spinel cadmium aluminate (Fd-3m); GGA-PBEsol; isotropic shear modulus μ (Hill approximation): 69.49 GPa; VRH Young's modulus: 185.6 GPa; elastic constant C11: 241.1 GPa; elastic constant C12: 160.7 GPa; elastic constant C44: 100.3 GPa; ν_VRH: 0.335
Ti2RhIn (P4/mmm); r2SCAN meta-GGA; real part of the dielectric constant at a wavelength of 633 nm: 1.9; imaginary part of the dielectric function at 633 nm: 24
junction between La0.5Bi0.5Ga0.5Y0.5O3 and SrHfO3, pseudomorphic on KTaO3(001); a dielectric-dependent hybrid+SOC (remark: this method failed a lab check: barrier for electrons); conduction band offset E_c(SrHfO3) − E_c(La0.5Bi0.5Ga0.5Y0.5O3): 1.10 eV
Hf3Sn2Zr2 (C2/m); r2SCAN meta-GGA; bulk resistivity times mean free path along the axis where the product is largest: 30.0 ×10⁻¹⁶ Ω m²
CoRhSe4 (P2/m); r2SCAN+rVV10; imaginary dielectric function ε_2 (interband only) at 0.5 eV: 44; imaginary dielectric function ε_2 (interband only) at 0.75 eV: 28; imaginary dielectric function ε_2 (interband only) at 1 eV: 28; imaginary dielectric function ε_2 (interband only) at 1.25 eV: 19; imaginary dielectric function ε_2 (interband only) at 1.5 eV: 16; imaginary dielectric function ε_2 (interband only) at 2 eV: 16
Al6Au2Ca2Si3 (I4mm); r2SCAN meta-GGA; shear modulus of elasticity: 35.7 GPa; Young's modulus E: 94.3 GPa; Poisson's ratio ν: 0.32; density: 4.87 g/cm3; bulk modulus −V(∂P/∂V): 86.4 GPa; universal anisotropy index A^U: 0.23
CsHO (Cmc21); r2SCAN+D3(BJ); cell volume per atom: 18 Å3/atom
NiAu2F8 (C2); r2SCAN+U+rVV10; elastic constant C46: -6.8 GPa
CoMgO4Sn (Imma), Sn-119 Mossbauer data; r2SCAN meta-GGA; isomeric shift of Sn referred to CaSnO3 or SnO2: 0.26 mm/s; Mössbauer quadrupole splitting of tin: 0.79 mm/s; principal EFG component V_zz at the Sn site: -8.82 ×10²¹ V/m²; tin electric field gradient (EFG) asymmetry parameter: 0.72
orthorhombic lanthanum tantalate; r2SCAN meta-GGA; cell volume per atom: 14 Å3/atom; vs lab value: volume 13.63 Å³/atom (diffraction)
C8H20NiO4P2S4 (P21/c); r2SCAN+rVV10; electron effective mass along b: 14 m_e
Br6Cs3V (R-3c); r2SCAN+U+rVV10; number of 5p electrons per cesium atom in filled states: 6.0; DOS-weighted average of E − E_VBM over occupied Cs 5p states: -6.87 eV; number of 3d electrons per vanadium atom in filled states: 3.4; DOS-weighted average of E − E_VBM over occupied V 3d states: -1.52 eV; number of 4p electrons per bromine atom in filled states: 5.6; DOS-weighted average of E − E_VBM over occupied Br 4p states: -1.42 eV
ILaN (C2/m); HSE06 hybrid DFT; calculated E_g^dir: 1.41 eV; calculated E_g (with SOC): 1.28 eV; calculated spin-orbit-corrected direct band-gap energy: 1.41 eV
As4Cl2Cu4La5O4 (I4/mmm), (001) face, Cl termination above La; r2SCAN meta-GGA; surface energy γ: 0.2 J m-2
SbSr (P-62m); r2SCAN+rVV10; DOS-weighted average phonon frequency ω_av: 101 cm^-1; Debye temperature Θ_D based on the mean phonon frequency ⟨ω⟩: 194 K; width of the largest phonon bandgap: 8 cm^-1; phonon zero-point energy E_ZP: 18.8 meV/atom; constant-volume specific heat capacity at 298 K: 0.233 kJ/(kg K)
Cu3STe3V (R3m); r2SCAN meta-GGA; maximum Pockels coefficient r_max: 1.16 pm/V; largest EO figure of merit n³r: 33.0 pm/V; largest n³r divided by the dielectric constant along the field: 3.24 pm/V
MoNa2NpO6 (P21/c); r2SCAN+U; Np magnetic moment: 1.32 μB; Mo magnetic moment: 0.99 μB
amorphous Ta2O5, Nb on Ta's site, mean over sites; HSE06 hybrid DFT (remark: this method missed its lab check; a learned potential made the glass); E_t − E_V, vertical transition +1 → 0: 2.65 eV; E_CBM − ε_vert(+1→0): 2.24 eV; E_t − E_V, vertical transition -1 → 0: 3.17 eV; E_CBM − ε_vert(-1→0): 1.72 eV; E_t − E_V, vertical transition -2 → -1: 3.98 eV; E_CBM − ε_vert(-2→-1): 0.91 eV
CrTa4W (P4/mmm), (110) face, t_film = 6.7 Å; HSE06 hybrid DFT; E_vac − E_F: 4.8 eV
β-gallium(III) oxide, F-Zr pair (FO–ZrGa); HSE06 hybrid DFT; total magnetisation (charge state +2): 0 μB
TiRh5 (Cmmm), at 15 GPa; HSE06 hybrid DFT; lowest Γ-point phonon frequency excluding acoustic modes (imaginary reported as negative): 151.6 cm^-1
KO5PuV (C2/c); r2SCAN+U; E_form: -2.8 eV atom⁻¹
copper zinc silicon sulfide (Pmn21), free holes; r2SCAN+SOC; maximum power factor per unit relaxation time (PF/τ) for Seebeck magnitudes ≥ 100 μV/K at 300 K: 6.4 ×10¹⁰ W/(m K² s)
La2MgP4Pt3 (P-4m2); r2SCAN meta-GGA; L* (CIELAB colour): 71; CIELAB a* (+ red, − green): 0.00; b* value: -1; colour coordinate C* (CIELAB): 1
β-AsLiSe2, free holes; HSE06+SOC; (PF/τ)_max (300 K): 15 ×10¹⁰ W/(m K² s); (PF/τ)_max (600 K): 33 ×10¹⁰ W/(m K² s); (PF/τ)_max (900 K): 47 ×10¹⁰ W/(m K² s)
SrIr3Si2 (P6/mmm); r2SCAN meta-GGA; wavelength at the reflectance minimum: 580 nm; reflectivity at the dip wavelength: 57 %
AgRb2Sb (Cmcm); r2SCAN+rVV10; hole effective mass along b: 2.4 m_e; c-axis hole effective mass: 2.5 m_e; hole effective mass along the a axis: 6.8 m_e
filled skutterudite NdOs4Sb12; r2SCAN meta-GGA; DOS at the Fermi level: 0.59 per eV per atom
AlNbNi6 (P-6m2); r2SCAN meta-GGA; spectral width of the indefinite-permittivity range: 0.00 eV; mean imaginary dielectric constant ε₂ due to interband transitions at wavelengths of 800 to 2500 nm: 54
scheelite-type LuVO4 (I41/a), interstitial H; HSE06 hybrid DFT; transition level ε(+1/0) measured from the VBM: 2.57 eV; transition level ε(+1/0) measured down from the CBM: 1.61 eV
cubic TaN(100) deposited on cubic LaSe(100); r2SCAN+rVV10; work of separation per unit area: 1.18 J m-2; shortest interatomic distance across the interface: 2.54 angstrom; Φ(TaN) − Φ(LaSe): 0.842 eV
Ru2NiSn3 (Cmmm); GGA-PBEsol; Debye temperature derived from elastic moduli: 354.9 K